Simulation summary

Sr [Fm-3m] was studied in SevenNet-l3i5 (machine-learned potential), where its G$_{VRH}$ equals 6.76 GPa, its Young's modulus (Voigt–Reuss–Hill average) equals 16.56 GPa, its elastic stiffness constant C$_{11}$ equals 14.24 GPa, its elastic stiffness constant C$_{12}$ equals 7.95 GPa, its elastic stiffness constant C$_{44}$ equals 11.21 GPa and its Poisson's ratio (Hill) equals 0.225. Experimentally, it has a shear modulus of 6.08 GPa (fcc, 298 K, annealed), a Young's modulus of 15.7 GPa (α (A1), 298 K), a C11 of 17 GPa (from measured phonon spectra), a C12 of 12.04 GPa (from measured phonon spectra), a C44 of 9.9 GPa (from measured phonon spectra) and a Poisson's ratio of 0.28 (fcc, polycrystal).
Within DFT (PBEsol), Sc3AlN4 [I4/mmm] is found to have a G$_{VRH}$ of 165.1 GPa, a Young's modulus (Voigt–Reuss–Hill average) of 395.7 GPa, an elastic stiffness constant C$_{11}$ of 406.4 GPa, an elastic stiffness constant C$_{12}$ of 111.5 GPa and an elastic stiffness constant C$_{13}$ of 125.9 GPa.
Within SevenNet-0 (machine-learned potential), GeMgO$_{2}$ [R$\bar{3}$m, #166] is found to have a G$_{VRH}$ of 41.64 GPa, a Young's modulus (Voigt–Reuss–Hill average) of 113.4 GPa, an elastic stiffness constant C$_{11}$ of 213.4 GPa, an elastic stiffness constant C$_{12}$ of 51.72 GPa, an elastic stiffness constant C$_{13}$ of 107.3 GPa and an elastic stiffness constant C$_{33}$ of 321.2 GPa.
Within PET-OMat-S (machine-learned potential), GeMoSi [P4/nmm, #129] is found to have a G$_{VRH}$ of 132.5 GPa, a Young's modulus (Voigt–Reuss–Hill average) of 314.3 GPa, an elastic stiffness constant C$_{11}$ of 319.3 GPa, an elastic stiffness constant C$_{12}$ of 117.1 GPa, an elastic stiffness constant C$_{13}$ of 79.18 GPa and an elastic stiffness constant C$_{33}$ of 315.2 GPa.
AgAl$_{6}$ intermetallic [R$\bar{3}$, #148] was studied in PET-MAD-S 1.6 (machine-learned potential), where its G$_{VRH}$ equals 40.27 GPa, its Young's modulus (Voigt–Reuss–Hill average) equals 105.4 GPa, its elastic stiffness constant C$_{11}$ equals 146.4 GPa, its elastic stiffness constant C$_{12}$ equals 67.93 GPa, its elastic stiffness constant C$_{13}$ equals 61.34 GPa and its elastic stiffness constant C$_{33}$ equals 151.7 GPa.
TaWTiRu intermetallic [F$\bar{4}$3m, #216] was studied in MACE-MPA-0 (machine-learned potential), where its G$_{VRH}$ equals 77.95 GPa, its Young's modulus (Voigt–Reuss–Hill average) equals 213.4 GPa, its elastic stiffness constant C$_{11}$ equals 377.5 GPa, its elastic stiffness constant C$_{12}$ equals 218.1 GPa, its elastic stiffness constant C$_{44}$ equals 76.79 GPa and its Poisson's ratio (Hill) equals 0.369.
MoP [P-6m2] was studied in PET-OMAD-S (machine-learned potential), where its G$_{VRH}$ equals 111.8 GPa, its Young's modulus (Voigt–Reuss–Hill average) equals 286.5 GPa, its elastic stiffness constant C$_{11}$ equals 301.5 GPa, its elastic stiffness constant C$_{12}$ equals 126.3 GPa, its elastic stiffness constant C$_{13}$ equals 185.7 GPa and its elastic stiffness constant C$_{33}$ equals 427.4 GPa.
Within PET-OMAD-S (machine-learned potential), cubic Laves phase Au$_{2}$Na is found to have a G$_{VRH}$ of 29.65 GPa, a Young's modulus (Voigt–Reuss–Hill average) of 79.48 GPa, an elastic stiffness constant C$_{11}$ of 110.4 GPa, an elastic stiffness constant C$_{12}$ of 69.22 GPa, an elastic stiffness constant C$_{44}$ of 37.88 GPa and a Poisson's ratio (Hill) of 0.340.
B2NP [P3m1] was studied in DFT (PBEsol), where its G$_{VRH}$ equals 192.6 GPa, its Young's modulus (Voigt–Reuss–Hill average) equals 449.2 GPa, its elastic stiffness constant C$_{11}$ equals 468.7 GPa, its elastic stiffness constant C$_{12}$ equals 93.29 GPa, its elastic stiffness constant C$_{13}$ equals 61.42 GPa and its elastic stiffness constant C$_{33}$ equals 664.0 GPa.
TiTaRhAl intermetallic [P4mm, #99] was studied in PET-MAD-S 1.6 (machine-learned potential), where its G$_{VRH}$ equals 59.21 GPa, its Young's modulus (Voigt–Reuss–Hill average) equals 158.3 GPa, its elastic stiffness constant C$_{11}$ equals 279.8 GPa, its elastic stiffness constant C$_{12}$ equals 95.35 GPa, its elastic stiffness constant C$_{13}$ equals 127.1 GPa and its elastic stiffness constant C$_{33}$ equals 204.7 GPa.
Al$_{2}$NP [P3m1, #156] was studied in DFT (PBEsol), where its G$_{VRH}$ equals 55.41 GPa, its Young's modulus (Voigt–Reuss–Hill average) equals 143.5 GPa, its elastic stiffness constant C$_{11}$ equals 185.1 GPa, its elastic stiffness constant C$_{12}$ equals 80.54 GPa, its elastic stiffness constant C$_{13}$ equals 68.66 GPa and its elastic stiffness constant C$_{33}$ equals 250.7 GPa.
full-Heusler LuPd$_{2}$Sn was studied in PET-OMAD-S (machine-learned potential), where its G$_{VRH}$ equals 31.18 GPa, its Young's modulus (Voigt–Reuss–Hill average) equals 86.11 GPa, its elastic stiffness constant C$_{11}$ equals 142.8 GPa, its elastic stiffness constant C$_{12}$ equals 109.2 GPa, its elastic stiffness constant C$_{44}$ equals 47.12 GPa and its Poisson's ratio (Hill) equals 0.381.
ordered Ba$_{0.5}$Sr$_{0.5}$Cl$_{2}$ [P4/mmm, #123] was studied in PET-OMAD-S (machine-learned potential), where its G$_{VRH}$ equals 11.73 GPa, its Young's modulus (Voigt–Reuss–Hill average) equals 31.70 GPa, its maximum phonon frequency at Γ (simulation cell) equals 197.1 cm⁻¹, its ΔE$_{mix}$ vs. Fm$\bar{3}$m SrCl$_{2}$ and Fm$\bar{3}$m BaCl$_{2}$ equals 6.981 meV atom⁻¹, its Poisson's ratio (Hill) equals 0.351 and its longitudinal acoustic velocity (polycrystalline average) equals 3.860 km s⁻¹.
Within PET-OMAD-S (machine-learned potential), Hf2TiC2N [P3m1] is found to have a G$_{VRH}$ of 172.9 GPa, a Young's modulus (Voigt–Reuss–Hill average) of 418.1 GPa, an elastic stiffness constant C$_{11}$ of 463.6 GPa, an elastic stiffness constant C$_{12}$ of 121.1 GPa, an elastic stiffness constant C$_{13}$ of 136.7 GPa and an elastic stiffness constant C$_{33}$ of 438.9 GPa.
Within r2SCAN meta-GGA, the lithium iodide LiI [Fm$\bar{3}$m, #225] is found to have a G$_{VRH}$ of 14.04 GPa, a Young's modulus (Voigt–Reuss–Hill average) of 34.50 GPa, an elastic stiffness constant C$_{11}$ of 37.44 GPa, an elastic stiffness constant C$_{12}$ of 13.06 GPa and an elastic stiffness constant C$_{44}$ of 15.43 GPa. In the lab, it shows a shear modulus of 10.89 GPa (rock salt, single crystal, 295 K, Hill average of single-crystal constants, ultrasonic pulse), a Young's modulus of 27.45 GPa (NaCl structure, polycrystal, 298 K, Voigt-Reuss-Hill average of single-crystal constants, from single-crystal elastic constants), a C11 of 28.5 GPa (NaCl type, 298 K, adiabatic), a C12 of 14 GPa (rock salt, single crystal) and a C44 of 13.5 GPa (rock salt, single crystal).
zinc-blende AlP [F-43m] (-3% biaxial strain in the (001) plane) was studied in DFT (PBEsol), where its G$_{VRH}$ equals 44.75 GPa, its Young's modulus (Voigt–Reuss–Hill average) equals 116.5 GPa, its strain-induced change in total energy equals 15.49 meV atom⁻¹, its average of the two in-plane principal stresses (tension taken as positive) equals -4.172 GPa and its Poisson's ratio (Hill) equals 0.302.
Ge$_{4}$Pb$_{2}$SiSn [I$\bar{4}$, #82] was studied in PET-OMAD-S (machine-learned potential), where its G$_{VRH}$ equals 20.66 GPa, its Young's modulus (Voigt–Reuss–Hill average) equals 54.54 GPa, its maximum phonon frequency at Γ (simulation cell) equals 341.2 cm⁻¹, its ΔE$_{mix}$ vs. I$\bar{4}$2m SnSi$_{3}$Ge$_{4}$ and I$\bar{4}$2m SnPb$_{3}$Ge$_{4}$ equals 11.65 meV atom⁻¹, its Poisson's ratio (Hill) equals 0.320 and its longitudinal acoustic velocity (polycrystalline average) equals 3.507 km s⁻¹.
Within MACE-MPA-0+D3(BJ) (machine-learned potential), AsCaO$_{6}$Sb [P312, #149] is found to have a G$_{VRH}$ of 61.94 GPa, a Young's modulus (Voigt–Reuss–Hill average) of 158.4 GPa, a maximum phonon frequency at Γ (simulation cell) of 681.3 cm⁻¹, a ΔE$_{mix}$ vs. P$\bar{3}$1m CaSb$_{2}$O$_{6}$ and P$\bar{3}$1m CaAs$_{2}$O$_{6}$ of 15.30 meV atom⁻¹, a Poisson's ratio (Hill) of 0.279 and a longitudinal acoustic velocity (polycrystalline average) of 6.436 km s⁻¹.
Within PET-OMAD-S (machine-learned potential), zircon-type LuO$_{4}$V [I4$_{1}$/amd, #141] is found to have a G$_{VRH}$ of 48.62 GPa, a Young's modulus (Voigt–Reuss–Hill average) of 127.3 GPa, an elastic stiffness constant C$_{11}$ of 194.9 GPa, an elastic stiffness constant C$_{12}$ of 61.35 GPa, an elastic stiffness constant C$_{13}$ of 60.30 GPa and an elastic stiffness constant C$_{33}$ of 256.6 GPa.
Within PET-MAD-S 1.6 (machine-learned potential), CN$_{2}$NbTi$_{2}$ [I4/mmm, #139] is found to have a G$_{VRH}$ of 160.8 GPa, a Young's modulus (Voigt–Reuss–Hill average) of 400.1 GPa, an elastic stiffness constant C$_{11}$ of 462.2 GPa, an elastic stiffness constant C$_{12}$ of 209.4 GPa, an elastic stiffness constant C$_{13}$ of 109.7 GPa and an elastic stiffness constant C$_{33}$ of 566.0 GPa.
CsCl-type ReTi was studied in PET-OMAD-S (machine-learned potential), where its G$_{VRH}$ equals 72.30 GPa, its Young's modulus (Voigt–Reuss–Hill average) equals 195.6 GPa, its elastic stiffness constant C$_{11}$ equals 326.4 GPa, its elastic stiffness constant C$_{12}$ equals 168.3 GPa, its elastic stiffness constant C$_{44}$ equals 68.14 GPa and its Poisson's ratio (Hill) equals 0.352.
Within SevenNet-0 (machine-learned potential), AgCuAl intermetallic [F$\bar{4}$3m, #216] is found to have a G$_{VRH}$ of 11.79 GPa, a Young's modulus (Voigt–Reuss–Hill average) of 33.96 GPa, an elastic stiffness constant C$_{11}$ of 105.9 GPa, an elastic stiffness constant C$_{12}$ of 90.13 GPa, an elastic stiffness constant C$_{44}$ of 15.44 GPa and a Poisson's ratio (Hill) of 0.441.
ordered Ga$_{0.75}$Al$_{0.25}$P [P3m1, #156] was studied in PET-OMAD-S (machine-learned potential), where its G$_{VRH}$ equals 43.44 GPa, its Young's modulus (Voigt–Reuss–Hill average) equals 110.0 GPa, its elastic stiffness constant C$_{11}$ equals 141.2 GPa, its elastic stiffness constant C$_{12}$ equals 54.61 GPa, its elastic stiffness constant C$_{13}$ equals 36.90 GPa and its elastic stiffness constant C$_{33}$ equals 165.1 GPa.
TaRuNiAl [P4mm] was studied in MACE-MPA-0 (machine-learned potential) (remark: doubtful: it relaxed to a cell whose proportions differ from the given one's by over 8%), where its G$_{VRH}$ equals 76.37 GPa, its Young's modulus (Voigt–Reuss–Hill average) equals 203.8 GPa, its elastic stiffness constant C$_{11}$ equals 292.1 GPa, its elastic stiffness constant C$_{12}$ equals 163.9 GPa, its elastic stiffness constant C$_{13}$ equals 168.4 GPa and its elastic stiffness constant C$_{33}$ equals 263.2 GPa.
Within DFT (PBEsol), AsBGaSb [R3m, #160] (+1.6% (0001) biaxial strain) is found to have a G$_{VRH}$ of 56.08 GPa, a Young's modulus (Voigt–Reuss–Hill average) of 134.2 GPa, an elastic stiffness constant C$_{11}$ of 151.8 GPa, an elastic stiffness constant C$_{12}$ of 32.47 GPa and an elastic stiffness constant C$_{13}$ of 28.98 GPa.
the beryllium zinc selenide BeZnSe$_{2}$ [P3m1, #156] was studied in DFT (PBEsol), where its G$_{VRH}$ equals 36.74 GPa, its Young's modulus (Voigt–Reuss–Hill average) equals 93.97 GPa, its elastic stiffness constant C$_{11}$ equals 118.8 GPa, its elastic stiffness constant C$_{12}$ equals 47.98 GPa and its elastic stiffness constant C$_{13}$ equals 37.31 GPa.
B3PN2 [Imm2] was studied in PET-OMAD-S (machine-learned potential), where its G$_{VRH}$ equals 214.1 GPa, its Young's modulus (Voigt–Reuss–Hill average) equals 505.8 GPa, its maximum phonon frequency at Γ (simulation cell) equals 1006 cm⁻¹, its ΔE$_{mix}$ vs. F$\bar{4}$3m BP and F$\bar{4}$3m BN equals 439.6 meV atom⁻¹, its Poisson's ratio (Hill) equals 0.181 and its estimated Vickers hardness (empirical correlation) equals 32.33 GPa.
BGaP$_{2}$ [P$\bar{4}$m2, #115] was studied in PET-OMAD-S (machine-learned potential), where its G$_{VRH}$ equals 70.64 GPa, its Young's modulus (Voigt–Reuss–Hill average) equals 175.8 GPa, its elastic stiffness constant C$_{11}$ equals 217.3 GPa, its elastic stiffness constant C$_{12}$ equals 47.56 GPa, its elastic stiffness constant C$_{13}$ equals 74.48 GPa and its elastic stiffness constant C$_{33}$ equals 205.4 GPa.
AlBN$_{2}$ [R3m, #160] (-0.8% (0001) biaxial strain) was studied in DFT (PBEsol), where its G$_{VRH}$ equals 147.2 GPa, its Young's modulus (Voigt–Reuss–Hill average) equals 372.8 GPa, its elastic stiffness constant C$_{11}$ equals 466.8 GPa, its elastic stiffness constant C$_{12}$ equals 178.3 GPa and its elastic stiffness constant C$_{13}$ equals 105.4 GPa.
Within PET-OMAD-S (machine-learned potential), CsLi3F4 [Pm-3m] is found to have a G$_{VRH}$ of 19.38 GPa, a Young's modulus (Voigt–Reuss–Hill average) of 49.97 GPa, a maximum phonon frequency at Γ (simulation cell) of 399.2 cm⁻¹, a Poisson's ratio (Hill) of 0.289, a longitudinal acoustic velocity (polycrystalline average) of 4.728 km s⁻¹ and a transverse wave speed c$_{T}$ in a polycrystalline solid of 2.575 km s⁻¹.
scheelite-type BaO$_{4}$W was studied in DFT (PBEsol), where its G$_{VRH}$ equals 25.09 GPa, its Young's modulus (Voigt–Reuss–Hill average) equals 66.47 GPa, its elastic stiffness constant C$_{11}$ equals 98.06 GPa, its elastic stiffness constant C$_{12}$ equals 59.62 GPa and its elastic stiffness constant C$_{13}$ equals 44.00 GPa.
scheelite-type PbWO4 [I41/a] was studied in DFT (PBEsol), where its G$_{VRH}$ equals 25.11 GPa, its Young's modulus (Voigt–Reuss–Hill average) equals 67.74 GPa, its elastic stiffness constant C$_{11}$ equals 114.8 GPa, its elastic stiffness constant C$_{12}$ equals 72.45 GPa, its elastic stiffness constant C$_{13}$ equals 52.75 GPa and its elastic stiffness constant C$_{33}$ equals 95.15 GPa.